First-principles data

| Crystal | Symmetry | System | Functional | Theoretical band gap [eV] | experimental value |
|---|---|---|---|---|---|
| F<sub>8</sub>InPd<sub>2</sub> | C2/m | - | HISS | 0.00 | - |
| BaCaPt(1 0 0) surface | P4/nmm | 11.8 Å slab | hybrid DFT (HSE06) | 0.00 | - |
| P<sub>3</sub>Rb | I4/mcm | - | r²SCAN+D3(BJ) | 1.50 | - |
| B<sub>6</sub>Ta<sub>4</sub>Ti | Cmmm | - | DFT (r2SCAN) | 0.00 | - |
| Al<sub>2</sub>In<sub>3</sub>PSb<sub>4</sub> | R3m | under biaxial strain of +3% in the (0001) plane, other dimensions fixed | PBE0 | 0.67 | - |
| As<sub>2</sub>Cs<sub>2</sub>SrYb | P-4m2 | - | hybrid DFT (HSE06) | 1.51 | - |
| SrRhCoAs2 | I-4m2 | (100) surface, 7.8 Å film | DFT-PBEsol | 0.00 | - |
| FrTe<sub>8</sub>Y<sub>5</sub> | C2/m | - | r²SCAN+rVV10 | 1.22 | - |
| AgSe<sub>3</sub>SrY | Cmcm | - | hybrid DFT (HSE06) | 2.18 | - |
| Mg3Ag2Ga4Al2 | P-3m1 | - | DFT (r2SCAN) | 0.00 | - |
| AgIn5Te8 | C2 | - | hybrid DFT (HSE06) | 0.90 | AgIn5Te8 (alloy, I-42m): band gap 0.99 eV (UV-vis absorption) |
| HfPbS<sub>3</sub> | Pnma | - | hybrid DFT (HSE06) | 2.01 | - |
| SrCaSn(PO4)2 | P21/m | - | hybrid DFT (HSE06) | 5.60 | - |
| Ba<sub>4</sub>Ge<sub>4</sub>MgZn<sub>3</sub> | I-42m | - | DFT-PBEsol | 0.00 | - |
| Bi12SiO20 | I23 | - | hybrid DFT (HSE06) | 3.68 | band gap 3.16 eV (powder, diffuse reflectance UV-vis absorption edge) |
| CuLa<sub>4</sub>NiO<sub>8</sub> | C2/m | - | r²SCAN+U | 1.58 | - |
| BaCuGa3 | I4mm | +1.6% biaxial strain in the (001) plane | TASK | 0.00 | - |
| orthorhombic RbKMnO₄ | Pnma, no. 62 | - | hybrid DFT (HSE06) | 1.86 | - |
| MnPd<sub>5</sub>Zn<sub>4</sub> | P4/mmm | - | DFT (r2SCAN) | 0.00 | - |
| Li2AgAsS4 | I-42m | - | hybrid DFT (HSE06) | 2.55 | - |
| 2H-SnS2 | P-3m1 | +3% shear strain between [11-20] and [1-100] | PBE0 | 2.73 | SnS2 (P-3m1): band gap 2.28 eV (single crystal, p-type, halogen-free vapor transport, 5% excess sulfur) |
| Cd<sub>2</sub>MgTe<sub>4</sub>Zn | Pmm2 | - | DFT (r2SCAN) | 1.68 | - |
| Cu<sub>2</sub>Hf | P6/mmm | - | r²SCAN+SOC | 0.00 | - |
| AlCu<sub>6</sub>Sn | P-6m2 | in the Cu<sub>6</sub>InSn lattice | GAM | 0.00 | - |